Calculated properties

| Compound | Symmetry | Case | experiment | Functional | Bulk modulus B [GPa] |
|---|---|---|---|---|---|
| antifluorite dilithium sulfide | Fm-3m, #225 | sheared by +3% between the [110] and [001] axes | unstrained Li2S (Fm-3m): bulk modulus = 52 GPa | GGA-PBEsol | 42 |
| hexagonal TaVC2 | P-6m2, #187 | - | - | GGA-PBEsol | 259 |
| wurtzite boron monophosphide | P6_3mc, #186 | - | BP (zinc blende, F-43m): bulk modulus = 174 GPa (powder, 300 K, XRD in diamond anvil cell) | LDA | 175 |
| tetragonal Ga2YN3 | I-4m2, #119 | - | - | GGA-PBEsol | 153 |
| cubic EuCd | Pm-3m, #221 | - | - | r²SCAN | 34 |
| monoclinic GdLu3S6 | P2_1/m, #11 | - | - | r2SCAN+rVV10 | 83 |
| trigonal YbBe2As2 | P-3m1, #164 | - | - | r²SCAN | 79 |
| Pt4CuAl3 | Pbam | - | - | GGA-PBE | 180 |
| cubic Cs2PdF6 | Fm-3m, #225 | - | - | r²SCAN | 18 |
| monoclinic ordered CdTe0.5Se0.5 | Cm, #8 | - | - | PET-OMAD-S (machine-learned potential) | 45 |
| cubic TiPdGe | F-43m, #216 | - | - | LDA | 162 |
| hexagonal-diamond Ge | P63/mmc | - | Ge (diamond, Fd-3m): bulk modulus = 75.2 GPa (300 K) | GGA-PBEsol | 67 |
| cubic Sc4SN3 | Pm-3m, #221 | - | - | GGA-PBE | 163 |
| tetragonal CaZnO2 | I4_1/amd, #141 | - | - | SevenNet-0 (machine-learned potential) | 119 |
| trigonal MoHg2P2S2 | P3m1, #156 | - | - | r2SCAN+rVV10 | 42 |
| trigonal Ba2Be2O(BO3)2 | P312, #149 | - | - | r²SCAN | 110 |